DFT results

We ran DFT (r2SCAN) on the (100) facet of FeTe2 (iron ditelluride) (Pa-3, #205) and found that its γ_surf is 0.31 J m⁻².

When FeB-type hafnium monosilicide is calculated with DFT (r2SCAN), the cell volume per atom is 16.9 Å3/atom. As measured, it has a volume of 16.97 Å³/atom (diffraction).